Calculated properties

compound, space group, system, measured, theory, cell volume per atom [Å3/atom]
RbAuS, Cmcm, -, volume 29.63 Å³/atom (diffraction), HSE, 31.8
Ga3Pt, Pm-3n, -, -, PET-OMAD-S (machine-learned potential), 15.5
BaCaZr2O6, Fm-3m, -, -, GGA-PBE, 14.7
Ba2LaNi, P-3m1, -, -, r²SCAN, 43.3
IrAl3, P6_3/mmc, -1.5% (0001) biaxial strain, -, r²SCAN, 14.9
cubic cadmium fluoride, -, at 10 GPa, CdF2 (Fm-3m) at ambient pressure: volume 13.03 Å³/atom (diffraction), LDA, 11.6
K3F2, P-3m1, -, -, r²SCAN+rVV10, 25.9
MnV2O7, R-3m, -, -, r²SCAN+U, 17.0
Na5InO4, P2_12_12, -, -, r²SCAN, 14.5
Na5Mn6Pd12O36, P2/m, -, -, r²SCAN+U, 13.5
KHfF5, P-1, -, -, r²SCAN, 15.6
boron oxide, P6_3/mcm, -, B2O3 (P3121): volume 9.05 Å³/atom (diffraction), r²SCAN+rVV10, 13.2